Calculated properties

Formula & Symmetry & System & Method & Remark & Theoretical VBM–CBM gap [eV] & measured \\
\hline
ordered Mg$_{0.5}$Cd$_{0.5}$S$_{0.75}$Te$_{0.25}$ & R3m & - & HISS & - & 1.75 & - \\
Rb$_2$GeCl$_4$ & C2/m & constrained to the Rb$_2$SnCl$_4$ lattice & DFT-PBEsol & - & 2.42 & - \\
BaSrCdSb$_2$ & Cmc2$_1$ & - & hybrid DFT (HSE06) & - & 0.93 & - \\
SrGeSe$_2$ & P2$_1$/c & - & hybrid DFT (HSE06) & - & 1.99 & - \\
RbIrF$_6$ & R-3m & - & hybrid DFT (HSE06) & - & 1.85 & - \\
CaGa$_2$O$_4$ & Cmcm & - & hybrid DFT (HSE06) & - & 4.36 & - \\
SrMnC & P4/nmm & - & hybrid DFT (HSE06) & - & 0.00 & - \\
VTaCSe$_2$ & P3m1 & biaxially strained by +1.5% in the (11-20) plane & HSE06+D3(BJ) & - & 0.00 & - \\
CsMgScS3 & Cmcm & - & G0W0 with spin-orbit coupling & - & 4.13 & - \\
MgV$_2$O$_6$ & C2/m & - & GW (G0W0 from r2SCAN) & - & 4.83 & - \\
ordered Ga$_{0.2}$Al$_{0.8}$N & I-4 & +2% uniaxial strain parallel to [110] & DFT-PBEsol & - & 3.13 & - \\
Ce$_2$OCl$_3$ & C2/m & - & hybrid DFT (HSE06) & - & 1.66 & - \\
Mn$_2$Zn$_{11}$ & I-43m & - & DFT (r2SCAN) & - & 0.00 & - \\
CdP$_4$ & P2$_1$/c & - & r2SCAN0 & - & 1.76 & band gap = 0.91 eV \\
K2Sn2O3 & Pmmn & - & hybrid DFT (HSE06) & - & 1.76 & - \\
CdSiPAs & Cc & (010) surface, 8.1 Å film & hybrid DFT (HSE06) & - & 1.44 & - \\
TaTe4 & P4/mcc & - & HISS+SOC & - & 0.00 & band gap = 0 eV (metallic, no gap) \\
Ba$_2$TiSnO$_6$ & Fm-3m & - & hybrid DFT (HSE06) & - & 4.48 & - \\
C11H7AuIN & P-1 & at 4 GPa & HSE03 & - & 2.75 & - \\
NaCl-type SnSe & - & -4.5% uniaxial strain parallel to [111] & optPBE-vdW & - & 0.00 & unstrained SnSe (Pnma): band gap = 0.9 eV (indirect) \\
Kr & Im-3m & pressurized to 1 GPa & HISS & - & 9.39 & Kr (solid) at ambient pressure: band gap = 11.6 eV (between occupied and unoccupied single-particle bands) \\
Li$_2$CuO$_2$ & Immm & - & DFT (r2SCAN) & - & 1.31 & - \\
ordered Sr$_{0.2}$Ca$_{0.8}$Ag & P4/mmm & biaxially strained by +0.5% in the (001) plane & hybrid DFT (HSE06) & - & 0.00 & - \\
HfOS & P2$_1$3 & - & hybrid DFT (HSE06) & - & 4.01 & - \\
YGa$_2$AlN$_4$ & Pmm2 & - & hybrid DFT (HSE06) & - & 2.81 & - \\
GaSeS (S fraction 0.104) & P6$_3$/mmc & disordered solid solution & hybrid DFT (HSE06) & - & 1.96 & - \\
ErBiO$_3$ & Ibca & - & hybrid DFT (HSE06) & 4f levels left out & 3.22 & - \\
Cu$_2$PdTe$_6$ & P-31m & - & hybrid DFT (HSE06) & - & 0.00 & - \\
Sc4RhPt2 & R-3m & - & DFT (r2SCAN) & - & 0.00 & - \\
GdV$_3$O$_9$ & C2/c & - & hybrid DFT (HSE06) & - & 4.23 & - \\
ordered In$_{0.4}$Sc$_{0.6}$N & C2/m & constrained to the Y$_2$Sc$_3$N$_5$ lattice & mBEEF & - & 1.65 & - \\
ordered Sr$_{2.5}$Ca$_{0.5}$Ag$_2$Zn & C2/m & - & hybrid DFT (HSE06) & - & 0.00 & - \\